DFT results

DFT-HSE06 gives substitutional Sr on the Ag site (SrAg) in AgSnO(AsO4) (space group C2/c, no. 15) an ε(+1/0) − E_v of 2.25 eV and an E_c − ε(+1/0) of 0.04 eV.
DFT-r2SCAN predicts that La3Ni2Rh2Ge4 (space group Immm, no. 71) has an imaginary dielectric function ε_2 (interband only) at 0.5 eV of 46, an imaginary dielectric function ε_2 (interband only) at 0.75 eV of 48, an imaginary dielectric function ε_2 (interband only) at 1 eV of 30, an imaginary dielectric function ε_2 (interband only) at 1.25 eV of 21, an imaginary dielectric function ε_2 (interband only) at 1.5 eV of 19 and an imaginary dielectric function ε_2 (interband only) at 2 eV of 15.
DFT-r2SCAN gives defect chalcopyrite HgAl2Se4 (space group I-4) (at 300 K) a median mean free path of heat carriers of 110 nm, a median phonon group velocity (heat-carrying modes) of 1.8 km s⁻¹ and a median τ_ph (heat carriers) of 47 ps.
DFT-PBEsol predicts that α-ZnP2 (space group P43212, no. 96) (+3% shear strain between [001] and [100]) has a lowest optical-branch frequency at the BZ center (negative for an imaginary mode) of 57.36 cm^-1, a mean clamped-ion dielectric constant of 10.34 and a polarization-averaged long-wavelength refractive index of 3.216. Measurements on unstrained ZnP2 (P41212) find a refractive index of 3.115 (single crystal, at 632.8 nm, along c, 293 K).
DFT-r2SCAN gives Cr4RhIr7 (space group P-1, no. 2) a magnetisation μ_0M of 0.061 T and a spin polarization at E_F of -5 %.
r2SCAN with spin–orbit coupling gives FeCoNiPt (space group Pmmm, no. 47) a m_orb(Pt) for M ∥ b of 0.080 μ_B.
r2SCAN+rVV10 gives GeN2I2 (space group C2/m) an average Bader charge of Ge of 0.75 e, an average Bader charge of N of -0.01 e and an average Bader charge of I of -0.36 e.
DFT-r2SCAN predicts that AgAlTeSe (space group Cc, no. 9) has a shear modulus μ of 18 GPa and a Young modulus of 48 GPa.